According to r²SCAN+D4, AlGeTe<sub>3</sub> (R-3) has a ρ of 5.38 g cm⁻³ and an E<sub>hull</sub> (compound itself excluded from the hull) of -5 meV per atom.
According to PW91, GaNi<sub>2</sub> (P6<sub>3</sub>/mmc) (remark: doubtful) has a density of states within about 0.2 eV of the Fermi energy of 0.487 states/eV per atom.
According to r²SCAN+rVV10, SnBaGe<sub>3</sub>O<sub>9</sub> (P-6c2) has a formation energy of -2.13 eV/atom.
At the r²SCAN+rVV10 level, 1T'-MoTe<sub>2</sub> shows a ρ of 7.45 g cm⁻³, an E<sub>hull</sub> (compound itself excluded from the hull) of 15 meV per atom, an E<sub>coh</sub> of 3.96 eV/atom and a total density of states (TDOS) at E<sub>F</sub> of 0.21 per eV per atom. Experiment gives it a density of 7.67 g/cm³ (β, monoclinic). Experiment gives MoTe2 (P63/mmc) a cohesive energy of 4.05 eV per atom (heats of formation).
According to HSE06 with spin-orbit coupling, Yb4As2O (I4/mmm) has an E<sub>g</sub> (HSE06+SOC) of 0.00 eV and a topological energy gap from the HSE06 hybrid functional of 0.00 eV.
At the PET-MAD-S 1.6 (machine-learned potential) level, HfSiC2 (P63mc) shows a c<sub>44</sub> of 58.67 GPa.
According to RPBE, KAl2TaO6 (P4mm) has a calculated minimum direct energy gap of 0.613 eV.
At the r²SCAN, of the electrons alone level, AgCO2 (C2/m) shows an optical birefringence of 0.266 and a real part of the refractive index of 2.039.
At the PBEsol level, the PdPtSi<sub>2</sub> (010) surface (Pmc2<sub>1</sub>) (18.0 Å slab) shows an E<sub>vac</sub> − E<sub>F</sub> of 4.84 eV.
At the r2SCAN level, CuNa<sub>2</sub>KO<sub>2</sub> (I4mm) (at p = 12 GPa) (remark: doubtful) shows a hole conductivity effective mass (directional harmonic mean) of 2.278 m_0.
At the PET-OMat-S+D3(BJ) (machine-learned potential) level, ZB InP (under biaxial strain of +1.5% in the (001) plane) shows an isotropic average of the lattice thermal conductivity tensor at room temperature of 68.03 W m-1 K-1, a 300 K lattice thermal conductivity (LTC) transverse to the c axis of 68.40 W m-1 K-1, a lattice thermal conductivity κ<sub>L</sub> along c at room temperature of 67.28 W m-1 K-1 and an average lattice thermal conductivity of the isotopically pure crystal at room temperature of 68.70 W m-1 K-1. Experimentally, InP (F-43m) has a thermal conductivity of 0.68 W/(cm K) (300 K, n-type). Experimentally, unstrained InP (F-43m) has a thermal conductivity of 69 W/(m K). Experimentally, unstrained InP (zincblende, F-43m) has a thermal conductivity of 68 W/(m K) (298 K).
According to r2SCAN, NbLiSi<sub>2</sub> (I4/mmm) has a ρ of 4.74 g cm⁻³, an E<sub>hull</sub> (compound itself excluded from the hull) of 168 meV per atom, an E<sub>coh</sub> of 4.64 eV/atom and a total density of states (TDOS) at E<sub>F</sub> of 0.19 per eV per atom.
According to r2SCAN, K<sub>2</sub>Sb<sub>2</sub>Si<sub>5</sub>O<sub>16</sub> (P1) has a ρ of 4.53 g cm⁻³, an E<sub>hull</sub> (compound itself excluded from the hull) of 271 meV per atom and an E<sub>coh</sub> of 5.31 eV/atom.
At the r²SCAN+U level, cubic CsMnF3 (Pm-3m) shows a ρ of 5.00 g cm⁻³ and an E<sub>hull</sub> (compound itself excluded from the hull) of -15 meV per atom.
At the PBEsol level, SnSi<sub>3</sub> (Fmm2) (under biaxial strain of -0.5% in the (001) plane) shows a volume per atom of 24.4 A^3/atom.
At the PBEsol level, B3N2As (I-4m2) (+0.8% biaxial strain in the (001) plane) shows a bulk elastic modulus of 244 GPa.
At the SevenNet-l3i5 (machine-learned potential) level, MoVC (R3m) shows a lowest zone-center optical phonon frequency (negative if imaginary) of 173.6 cm-1.
According to r²SCAN+D4, beta-As<sub>2</sub>Te<sub>3</sub> has a formation energy of 0.02 eV/atom. In experiments on As2Te3 (C2/m), the formation enthalpy is -9 kcal/mol (298 K).
At the r²SCAN+U level, NiFeO<sub>5</sub>As (C2/c) shows a maximum altermagnetic splitting ΔE<sub>max</sub> of 0.45 eV, an average altermagnetic spin splitting of 0.101 eV and a stabilization energy of the best altermagnetic state over the best non-altermagnetic state of 11.7 meV per magnetic atom.
According to r2SCAN, PtIn8Pb2 (P4/mmm) has a ρ of 8.67 g cm⁻³, an E<sub>coh</sub> of 2.89 eV/atom and a total density of states (TDOS) at E<sub>F</sub> of 0.432 per eV per atom.
According to evGW0 from PBE, LiSbO<sub>3</sub> (R-3) has a lowest direct quasiparticle bandgap at the evGW₀ level of 6.02 eV.
At the r²SCAN+rVV10 level, FeGa4As4Se (Cm) shows a calculated lowest direct bandgap of 0.70 eV.
At the PBEsol level, B3 BeS (uniaxially strained by +3% along [111]) shows a bulk elastic modulus of 90 GPa. In the lab, unstrained BeS (F-43m) shows a bulk modulus of 105 GPa.
According to PBE, wurtzite CdSe has a bulk elastic modulus of 45 GPa. When it is measured, the bulk modulus is 53.4 GPa.